Calculated properties

Crystal & Symmetry & Functional & Bulk modulus [GPa] & measured \\
\hline
tetragonal SrZrO3 & I4/mcm & r²SCAN & 155 & SrZrO3 (Pnma): bulk modulus 157 GPa (powder, quoted from McKnight et al. and Knight and Bull) \\